Computed values

crystal	symmetry	system	functional	remark	result	observed
RbKOsCl6	P312	-	r2SCAN+rVV10	-	spacing between the uppermost valence band and the next one of like spin 0.48 eV	-
SrCuSeF	P4/nmm, tetragonal	(101) facet, terminated by Se over CuF, from the bulk band edges	DFT (r2SCAN)	-	surface electron affinity 2.54 eV	-
ScMg4Zn7	P3m1, trigonal	-	DFT (r2SCAN)	-	interband imaginary permittivity ε″ at 3 eV 12; interband imaginary permittivity ε″ at 5 eV 3.2	-
CaY6S8	Fm-3m, cubic	-	DFT (r2SCAN)	-	real dielectric function ε1(633 nm) -1.5; imaginary permittivity ε″ at 633 nm 1.2	-
tetragonal CeC2	I4/mmm	-	SCAN	-	mean atomic volume 15.2 Å^3/atom	volume = 16.21 Å³/atom (diffraction)
ordered HfSe0.5S0.5Te	C2/m, monoclinic	-	r2SCAN+D3(BJ)	-	average distance from S to its 3 nearest neighbors 2.553 Å; average distance from Se to its 3 nearest neighbors 2.665 Å	-
CrAs4	C2/c	-	DFT (r2SCAN)	-	Cr 3d orbital occupancy per atom 5.0; DOS-weighted average of E − EF over occupied Cr 3d states -2.62 eV; As 4s orbital occupancy per atom 1.7; DOS-weighted average of E − EF over occupied As 4s states -11.74 eV; As 4p orbital occupancy per atom 3.4; DOS-weighted average of E − EF over occupied As 4p states -4.22 eV	-
As4S4	C2/c	-	r2SCAN+D4	-	bulk modulus 12 GPa	bulk modulus = 10.9 GPa (single crystal, high-pressure single-crystal X-ray diffraction)
NiSbO2I	P21/m, monoclinic	-	r2SCAN+U+rVV10	-	magnetization M 0.00 μ_B/atom	-
Zr5GaGe3	P63/mcm, hexagonal	-	DFT (r2SCAN)	metallic, and in good metals electrons carry most of the heat	Pugh's ductility index (B/G) 1.58; P-wave velocity VP 5.72 km/s; shear sound velocity 3.35 km/s; average sound velocity 3.71 km/s; θ_Debye 414 K; κph,min 0.97 W/m-K	-
Sr2InGa3	Cm	-	DFT (r2SCAN)	metallic, and in good metals electrons carry most of the heat	Pugh's ductility index (B/G) 1.39; P-wave velocity VP 3.99 km/s; shear sound velocity 2.42 km/s; average sound velocity 2.68 km/s; θ_Debye 272 K; κph,min 0.57 W/m-K	-
chalcopyrite ZnGeP2	-	Zn-site Li (LiZn)	DD-RSH-CAM	-	(0/1-) charge transition level above the VBM 0.03 eV; (0/1-) charge transition level below the CBM 1.88 eV	-